At the r²SCAN level, BLi2N2Na (I4/mmm, no. 139) shows a cell volume per atom of 10.3 Å³ per atom. At the r²SCAN level, Cs3NaCr2O8 (P-3m1) shows a hole effective mass in the ab plane of 10 m₀ and a m*h,∥c of 3.1 m₀. According to r²SCAN, AgInPt2 (P4/mmm, no. 123) (remark: metallic, and in good metals electrons carry most of the heat) has a ratio of bulk modulus to shear modulus of 3.00, a longitudinal acoustic velocity of 4.05 km/s, a vt of 1.95 km/s, a mean acoustic wave velocity of 2.19 km/s, a θ_Debye of 255 K and a minimum lattice contribution to the thermal conductivity of 0.68 W/mK. At the r²SCAN level, H3NNaO3V (P6_3, no. 173) shows a calculated energy gap of 4.10 eV. At the r²SCAN level, the (110) surface of In2Ge2O7 (Fd-3m) (ending in half a plane of O over half a plane of InGe, half a plane of O and InGeO3) shows a calculated forbidden gap width at the crystal surface of 1.73 eV. At the r²SCAN level, SrRu2O6 (P-31m) shows a lowest zone-centre optic mode frequency (negative when imaginary) of 106.2 cm-1. At the r²SCAN level, Zr5Al2Sn (I4/mcm) shows a modulus of rigidity (G) of 57.4 GPa, an elastic modulus of 145 GPa, a Poisson ratio (ν) of 0.27, a calculated density of 6.08 g/cc, a bulk modulus under hydrostatic loading of 104 GPa and a Ranganathan–Ostoja-Starzewski anisotropy index of 0.43. According to r²SCAN, Sr4Cr3O10 (I4/mmm) (remark: not the ground state) has a total magnetic moment per atom of 0.35 Bohr magnetons per atom. At the r²SCAN level, Au4Ga2Sn (Cmmm, no. 65) shows a cell volume per atom of 19.5 Å³ per atom. At the r²SCAN level, CaIr3Sn7 (R-3c) shows a formation energy of -0.36 eV/atom. At the r²SCAN + spin-orbit coupling level, electrons in HgBr2 (P-3m1) shows a thermopower at 300 K for a doping level of 1e+18 cm⁻³ of -324 uV/K, a thermopower at 300 K for a doping level of 1e+19 cm⁻³ of -145 uV/K and a thermopower at 300 K for a doping level of 1e+20 cm⁻³ of -40 uV/K. According to AMSET without the carriers' screening of phonons (r²SCAN's bands fitted to HSE06's, with spin-orbit coupling), AsInSeSn (R3m, no. 160) (temperature: 300, bands: hse06, carriers: electrons, doping: 19) has an electron mobility at 300 K (AMSET) of 286 cm²/Vs, a μe (AMSET, 300 K, second-best axis) of 262 cm²/Vs, a POP share of the total electron scattering rate at 300 K (pure crystal) of 86 %, a 1/τ_POP (electrons, pure crystal, 300 K) of 18.2 per ps, an electron mobility at n = 10¹⁹ cm⁻³ and 300 K (AMSET) of 163 cm²/Vs and an electrical conductivity at an electron concentration of 10¹⁹ cm⁻³ and 300 K (AMSET) of 261 S/cm. At the r²SCAN level, Al2S3 (aluminum sulfide) (Cc, no. 9) shows a cell volume per atom of 21.9 Å³ per atom. According to r²SCAN+rVV10 shifted to the HSE06 gap, I6PbTh (P-31c, no. 163) has a RI at 589 nm (polarization ⊥ c) of 2.49 and a refractive index n in the crystallographic c direction at λ = 589 nm of 2.52. At the r²SCAN level, BaCaF7Ga (P2/c, no. 13) (remark: without LO-TO splitting) shows a highest-frequency Γ mode without LO–TO splitting of 583 cm-1. According to r²SCAN, AsPdSe (P2_1/c, no. 14) has a 4p-projected electron count per Se site in the occupied bands of 4.3 and an occupied Se 4p band center relative to the Fermi level of -3.98 eV. According to GGA-PBEsol, hexagonal β-CCuNS (+0.5% equibiaxial strain in (10-10)) has a lowest zone-centre optic mode frequency (negative when imaginary) of 31.92 cm-1, a mean electronic dielectric constant ε∞ of 5.029 and a direction-averaged n(0) of 2.243. According to r²SCAN, Mg2O6SnZr (R3, no. 146) has a bulk elastic modulus of 170 GPa. According to r²SCAN, IrPtSr (Imma, no. 74) has a bulk elastic modulus of 147 GPa. According to r²SCAN, Ge3La2MnRh4 (P-4m2, no. 115) has a stiffness coefficient c11 of 177 GPa, a stiffness coefficient c12 of 112 GPa, a stiffness coefficient c13 of 112 GPa, a stiffness coefficient c33 of 176 GPa, a stiffness coefficient c44 of 51.4 GPa and a stiffness coefficient c66 of 44.2 GPa. At the r²SCAN level, Ag15Al4In (P4/mmm, no. 123) shows a formation energy of -0.02 eV/atom. At the N12 level, V_Hf^{×} in HfS2TaTe2 (P3m1, no. 156) (24-atom simulation cell, with respect to the elemental phases) (remark: doubtful: it includes the strain energy of another functional's geometry) shows an energy of formation of 4.16 eV. At the r²SCAN level, a neutral Br vacancy (site 2 of 2) in Cs2AsBr5 (I4mm) (32-atom cell) shows a mean radial shift ⟨Δr⟩ of the defect's first neighbours (negative if inward) of 0.080 Å and a maximum host-atom displacement of 3.490 Å. In the lab, S2ScTl (P63/mmc) shows a band gap of 1.51 eV (optical). At the r²SCAN+rVV10 level, S2ScTl (P6_3/mmc, no. 194) shows a calculated energy gap of 1.15 eV.